[measured] Co (hcp, P63/mmc, 2 atoms per cell): volume of the conventional unit cell = 22.21 Å³
[measured] Li6YbB3O9 (P21/c, Z = 4, diffraction): volume of the conventional unit cell = 737.8 Å³
[measured] SiC4N4H10 (P21, 38 atoms per cell, 133 K, diffraction): volume of the conventional unit cell = 399.7 Å³
[measured] TiO2 (anatase, I41/amd, 12 atoms per cell, 300 K): volume of the conventional unit cell = 135.9 Å³